1. AgLi2Sn2 (I41/amd): r2SCAN volume 21.0 A^3/atom
2. Sc2Ni3Zn (P63/mmc): r2SCAN (remark: metallic, and in good metals electrons carry most of the heat) K/G 2.39, P-wave velocity VP 5.73 km s⁻¹, transverse acoustic velocity 2.97 km s⁻¹, mean sound velocity vm 3.32 km s⁻¹, θD 410 K, κph,min 1.1 W/mK
3. Bi4Cu3La3 (I-43d), Cu antisite on the La site (Cu_La), in the growth regime where the defect forms most readily: r2SCAN+rVV10 with HSE06 band edges (remark: further charges may be stable) defect formation energy ΔHD,q (q = 0, EF = EV) 2.70 eV, defect formation energy ΔHD,q (q = -1, EF = EV) 2.71 eV, defect formation energy ΔHD,q (q = -2, EF = EV) 2.77 eV, defect formation energy ΔHD,q (q = -3, EF = EV) 3.93 eV
4. perovskite CMgNi3, neutral C vacancy (V_C), C-rich conditions: r2SCAN energy of formation with atoms fixed at their unrelaxed positions 0.02 eV, net moment change 1.6 μB
5. amorphous 81SiO2·19Al2O3: HSE06 (remark: a learned potential made the glass) calculated E_gap (incl. tail states) 5.868 eV
6. I6KLi2Sb (R-3): r2SCAN shifted to the HSE06 gap + SOC refractive index at 589 nm (E ⊥ c) 2.46, refractive index at 589 nm for light polarized along c 2.33
7. Cu2HgS2SiTe2 (C2): r2SCAN+rVV10 bulk modulus 67 GPa
8. CSTiZr (P63mc): r2SCAN volume 14.0 A^3/atom
9. Cs2PdAs2 (Cmcm): r2SCAN+rVV10 Cs rms displacement from equilibrium along a, ⟨u_a²⟩^(1/2), at 298 K 0.160 Å, square root of the b-axis mean-square displacement of Cs at 298 K 0.173 Å, rms vibrational amplitude of cesium in the c direction at 298 K 0.163 Å, Pd rms displacement from equilibrium along a, ⟨u_a²⟩^(1/2), at 298 K 0.154 Å, square root of the b-axis mean-square displacement of Pd at 298 K 0.129 Å, rms vibrational amplitude of palladium in the c direction at 298 K 0.121 Å
10. AuMgZn (I4mm): r2SCAN ε″ (interband, 3 eV) 15, ε″ (interband, 5 eV) 3.5
11. W2CuSn (P4/nmm): r2SCAN volume 17.1 A^3/atom
12. Mo14NbW (P4/mmm): r2SCAN Nb 4d PDOS at EF (states/eV/Nb atom) 0.34, W 5d PDOS at EF (states/eV/W atom) 0.32, Mo 4d PDOS at EF (states/eV/Mo atom) 0.40
13. monoclinic WO3 (P21/c), C on O's site, site 4e at 0.22 0.04 0.51, in the growth that favours it most: r2SCAN with HSE06 band edges defect formation energy ΔHD,q (q = +4, EF = EV) -7.46 eV
14. NiPdO3 (C2/c): r2SCAN+U mean net atomic charge of Ni from Bader analysis 1.36 e, mean net atomic charge of Pd from Bader analysis 1.49 e, mean net atomic charge of O from Bader analysis -0.95 e
15. Ba2LaO6Ta (C2/m), (001) surface, top layer a half layer of La, then O: r2SCAN energy separation of unfilled surface states below the conduction-band bottom 1.72 eV, mean in-plane tensile surface stress 0.7 N/m
16. orthorhombic O12Sc2W3: HSE06 calculated minimum vertical gap between the valence and conduction bands 5.86 eV, calculated Eg (with SOC) 5.75 eV
17. Sr3Au4Zn4 (Immm): r2SCAN 450 nm reflectance 62 %, 550 nm reflectance 61 %, 633 nm reflectance 66 %, 650 nm reflectance 68 %
18. Fe3Rh4Zn (R-3m): r2SCAN volume 13.4 A^3/atom
19. ordered Sn0.5Si0.5Se2 (P-42c), CB electrons: r2SCAN + SOC (remark: The undoped crystal's own electrons and holes change the coefficient by 10 μV/K or more up to 10¹⁸ per cm³ at 900 K, and the second set's often at heavier doping and lower temperature too. Those values hang on the gap, and on giving electrons and holes the same relaxation time. r2SCAN usually makes a gap too narrow. HSE06 gives these bands a gap of 1.22 eV) peak thermoelectric power factor per relaxation time at 300 K for a thermopower magnitude of 100 μV/K or more 1.7 ×10¹⁰ W/(m K² s), peak thermoelectric power factor per relaxation time at 600 K for a thermopower magnitude of 100 μV/K or more 8.7 ×10¹⁰ W/(m K² s)
20. BiN9 (P-1): r2SCAN+rVV10 energy above the ground-state hull 567 meV atom⁻¹, cohesive energy of the solid 4.05 eV atom⁻¹, density 4.14 g cm⁻³, ΔHf (incl. SOC) 0.570 eV atom⁻¹
21. Al2GaN3 (Cc), N vacancy (V_N), site at 0.37 0.41 0.12, multiplicity 4, Wyckoff letter a: HSE06 (1−/0) CTL above the VBM 4.01 eV, (1−/0) CTL below the CBM 0.55 eV
22. BaSiSr (P42/mmc): r2SCAN (remark: without LO-TO splitting) ω_max(Γ) 212 cm^-1
23. farringtonite-type Co3O8P2: r2SCAN+U electron m* (∥ b) 12 m_e
24. La2O6RhSr (P21/c): r2SCAN band-gap shift per unit pressure -12.6 meV/GPa, calculated band gap volume deformation potential 1.72 eV, calculated aV (lowest direct gap) 1.05 eV, relative change in magnetic moment per unit volumetric strain, (dM/M)/(dV/V) 0.13, B 136 GPa
25. CoScZn2 (Cmcm): r2SCAN Sc 3d PDOS at EF (states/eV/Sc atom) 0.55, Co 3d PDOS at EF (states/eV/Co atom) 0.59, Zn 3d PDOS at EF (states/eV/Zn atom) 0.012
26. AlLiSe2 (I-42d): HSE06 calculated largest spacing between adjacent energy levels near the Fermi level 3.996 eV, calculated gap between the highest occupied and lowest unoccupied levels 3.996 eV; vs expt.: AlLiSe2 (Pna21): band gap = 3.6 eV (powder, optical band gap)
27. CGe2Si13 (Cm): r2SCAN density of states N(E) averaged over approximately EF ± 0.4 eV 0.043 states/eV per atom
28. Y2Pd5Ag (I4/mmm), neutral Y-on-Ag antisite, 32-atom cell, from the pure elements: MS-PBEl (remark: doubtful: it includes the strain energy of another functional's geometry) E_form 1.00 eV
29. BPt2, (10-11)-oriented film, ≈10-Å-thick layer: r2SCAN workfunction 5.11 eV
30. Ba4PdSe3 (P-6m2): HSE06 calculated band-gap energy 1.04 eV
31. MgPb4Se5 (C2/m), temperature: 600, bands: hse06, carriers: holes, doping: 19: AMSET without the carriers' screening of phonons (r2SCAN's bands fitted to HSE06's, with spin-orbit coupling) Seebeck coefficient calculated with AMSET at 600 K and a hole concentration of 10¹⁹ cm⁻³ 236 uV/K, maximum p-type power factor at 600 K from AMSET 6.2 μW/(cm K²), doping-optimised p-type AMSET power factor along the most favourable axis at 600 K 16.0 μW/(cm K²), best-to-worst-axis S²σ ratio at 600 K from AMSET, at the hole concentration that maximises the best-axis S²σ 6.1, ZT_max (p-type, T = 600 K, κph assumed) 0.32
32. Li8O11Rh4 (P1): r2SCAN magnetic moment 0.17 μ_B/atom